We ran r²SCANh on ZrSi2O6 (C2/c) and found that its ε_inf is 2.90, its min ω_opt(Γ) is 98 cm^-1 and its highest optical phonon frequency for q → 0 including the nonanalytic term is 1201 cm^-1. When MnInBr3 (Pnma) is calculated with HSE, the ε_inf is 4.79, the RI is 2.19, the double refraction is 0.040, the sub-bandgap reflectance is 0.139 and the clamped-ion polarisability is 18.8 Å³ per formula unit. When Sr₅Al₂As₆ (Pbam) is calculated with r²SCAN and r²SCAN+rVV10, the ε_inf is 8.90, the ionic part of the relative permittivity is 6.69, the RI is 2.98, the double refraction is 0.129, the sub-bandgap reflectance is 0.248 and the clamped-ion polarisability is 60.6 Å³ per formula unit. We ran HSE on Ag₂MoO₂F₄ (C2/m) and found that its ε_inf is 3.75, its RI is 1.94, its double refraction is 0.502, its sub-bandgap reflectance is 0.102 and its clamped-ion polarisability is 13.5 Å³ per formula unit. When Na₃Ca₃AlSb₄ (P6₃mc) is calculated with r²SCAN and r²SCAN+rVV10, the ε_inf is 7.92, the ionic part of the relative permittivity is 6.50, the RI is 2.81, the double refraction is 0.153, the sub-bandgap reflectance is 0.226 and the clamped-ion polarisability is 54.4 Å³ per formula unit. We ran r²SCANh on HgCdO2 (C2/m) and found that its ε_inf is 4.77, its min ω_opt(Γ) is 84 cm^-1 and its highest optical phonon frequency for q → 0 including the nonanalytic term is 719 cm^-1. When ScIn(OCN)2(OH)4 (P1) is calculated with HSE, the ε_inf is 2.46, the min ω_opt(Γ) is 75 cm^-1 and the highest optical phonon frequency for q → 0 including the nonanalytic term is 3826 cm^-1. We ran HSEsol on AgCdAlTe₃ (Cm) and found that its ε_inf is 7.37, its min ω_opt(Γ) is 33 cm^-1 and its highest optical phonon frequency for q → 0 including the nonanalytic term is 353 cm^-1. We ran r²SCAN on Bi₂Cu₂O₂SeS (P4mm) and found that its ε_inf is 11.8, its ionic part of the relative permittivity is 92.2, its RI is 3.43, its double refraction is 0.233, its sub-bandgap reflectance is 0.301 and its clamped-ion polarisability is 25.0 Å³ per formula unit. We ran r²SCAN on sodium zinc phosphate (NaZnPO₄) (P2₁/c) and found that its ε_inf is 2.41, its ionic part of the relative permittivity is 2.95, its RI is 1.55, its double refraction is 0.010, its sub-bandgap reflectance is 0.047 and its clamped-ion polarisability is 7.27 Å³ per formula unit. In the lab, NH3 (P213) shows a refractive index of 1.438 (film, at 670 nm, 95 K, two-angle laser interferometry). When ammonia (NH₃) (P2₁3) is calculated with r²SCAN and r²SCAN+rVV10, the ε_inf is 2.29, the ionic part of the relative permittivity is 1.11, the RI is 1.51, the double refraction is 0.000, the sub-bandgap reflectance is 0.042 and the clamped-ion polarisability is 2.09 Å³ per formula unit. We ran r²SCAN+U and HSE06 on Ca₆Ni₅O₁₅ (P2₁) and found that its ε_inf is 5.19, its RI is 2.28, its double refraction is 0.589, its sub-bandgap reflectance is 0.152, its clamped-ion polarisability is 41.2 Å³ per formula unit and its wavenumber of the highest-lying longitudinal polar phonon is 686 cm^-1. When rubidium tungstate (Rb₂WO₄) (C2/m) is calculated with HSE, the ε_inf is 2.49, the RI is 1.58, the double refraction is 0.012, the sub-bandgap reflectance is 0.050 and the clamped-ion polarisability is 11.3 Å³ per formula unit. In experiments on SrTiO3 (Pm-3m), the electronic permittivity is 5.8 (powder, infrared reflectivity fit). In experiments on SrTiO3 (cubic perovskite, Pm-3m), the refractive index is 2.38 (single crystal, n0). In experiments on SrTiO3 (phase not stated), the size of the birefringence is 0.0024 (single crystal, fully 18O-substituted, approximate low-temperature maximum, under 1.40 kV/cm along [110], rotating analyzer). We ran HSE on strontium titanate (SrTiO₃) (P4mm) and found that its ε_inf is 5.00, its RI is 2.24, its double refraction is 0.024, its sub-bandgap reflectance is 0.146 and its clamped-ion polarisability is 8.15 Å³ per formula unit. We ran HSE on NaFe₂(HPO₄)(PO₄) (P1̄) and found that its ε_inf is 2.49, its RI is 1.58, its double refraction is 0.051, its sub-bandgap reflectance is 0.050 and its clamped-ion polarisability is 14.6 Å³ per formula unit. We ran r²SCANh on Cd₂SnGeP₄ (I4̄) and found that its ε_inf is 9.86, its min ω_opt(Γ) is 64 cm^-1 and its highest optical phonon frequency for q → 0 including the nonanalytic term is 387 cm^-1. When SrSnSe₂ (P4/mmm) is calculated with HSE, the ε_inf is 15.3, the RI is 3.91, the double refraction is 0.159, the sub-bandgap reflectance is 0.351 and the clamped-ion polarisability is 22.6 Å³ per formula unit. When Sr₂CrN₃ (P1̄) is calculated with HSE, the ε_inf is 5.62, the RI is 2.37, the double refraction is 0.412, the sub-bandgap reflectance is 0.165 and the clamped-ion polarisability is 13.5 Å³ per formula unit. We ran r²SCAN on ZnIn₂SnF₆ (R3̄) (remark: has imaginary modes) and found that its ε_inf is 4.98, its RI is 2.23, its double refraction is 0.704, its sub-bandgap reflectance is 0.145, its clamped-ion polarisability is 21.8 Å³ per formula unit and its wavenumber of the highest-lying longitudinal polar phonon is 367 cm^-1. We ran r²SCAN and r²SCAN+rVV10 on CdIn₄P₄Se (R3m) and found that its ε_inf is 9.11, its ionic part of the relative permittivity is 3.04, its RI is 3.02, its double refraction is 0.001, its sub-bandgap reflectance is 0.252 and its clamped-ion polarisability is 45.3 Å³ per formula unit. We ran r²SCAN+U and HSE06 on SrVO₃ (P2₁/m) and found that its ε_inf is 3.54, its ionic part of the relative permittivity is 10.0, its RI is 1.88, its double refraction is 0.242, its sub-bandgap reflectance is 0.094 and its clamped-ion polarisability is 8.29 Å³ per formula unit. In the lab, BeO (P63mc) shows an electronic permittivity of 2.95 (wurtzite). We ran HSE on wurtzite BeO (P63mc) (on the r2SCAN structure) (remark: on the structure from r²SCAN) and found that its ε_inf is 2.94. We ran HSE on Ba₂ZrVO₆ (I4/mmm) and found that its ε_inf is 4.96, its RI is 2.23, its double refraction is 0.063, its sub-bandgap reflectance is 0.145 and its clamped-ion polarisability is 18.4 Å³ per formula unit. We ran r²SCAN on Bi₃AsTe₆ (R3m) and found that its ε_inf is 27.95. Measurements on LaOBr (tetragonal, P4/nmm) find a refractive index of 2 (Tb- or Tm-doped phosphor). When lanthanum oxybromide (LaOBr) (P4/nmm) is calculated with HSE, the ε_inf is 4.14, the RI is 2.03, the double refraction is 0.067, the sub-bandgap reflectance is 0.116 and the clamped-ion polarisability is 8.01 Å³ per formula unit. We ran HSE on Mg₁₄ZnVO₁₆ (Pmmm) and found that its ε_inf is 3.17, its RI is 1.78, its double refraction is 0.015, its sub-bandgap reflectance is 0.079 and its clamped-ion polarisability is 30.1 Å³ per formula unit. When CaNb2O6 (Pbcn) is measured, the refractive index is 2.1 (along b, immersion in S-Se melts). We ran HSE on calcium metaniobate (CaNb₂O₆) (P3̄1m) and found that its ε_inf is 4.10, its RI is 2.02, its double refraction is 0.382, its sub-bandgap reflectance is 0.115 and its clamped-ion polarisability is 14.5 Å³ per formula unit. When AgAuAl₂Te₄ (I4̄) is calculated with HSE, the ε_inf is 8.18, the RI is 2.86, the double refraction is 0.042, the sub-bandgap reflectance is 0.232 and the clamped-ion polarisability is 40.3 Å³ per formula unit. We ran HSE06, on the structure from r²SCAN+U on CoTiNb₂O₈ (C2) and found that its ε_inf is 5.46. When RbH₂PO₄·H₂O (P2₁/c) is calculated with HSE, the ε_inf is 2.19, the RI is 1.48, the double refraction is 0.021, the sub-bandgap reflectance is 0.037 and the clamped-ion polarisability is 8.63 Å³ per formula unit. We ran r²SCAN on lanthanum indate (LaInO₃) (Pnma) (remark: a coarse k-mesh leaves it low) and found that its clamped-ion permittivity is 4.5. When Ca₂Ga₂Se₂S₃ (P3̄m1) is calculated with HSE, the ε_inf is 5.27, the RI is 2.30, the double refraction is 0.133, the sub-bandgap reflectance is 0.155 and the clamped-ion polarisability is 30.3 Å³ per formula unit.